Calculated properties

DFT-PBEsol predicts that ZnAl2SnN4 in I-4 (on the lattice of ZnGa2SnN4) has a calculated band gap of 1.5 eV.
TASK gives orthorhombic palladium disulfide (at the r2SCAN+rVV10 geometry) a calculated band gap of 0.2 eV. In experiments on it, the band gap is 0.7 eV.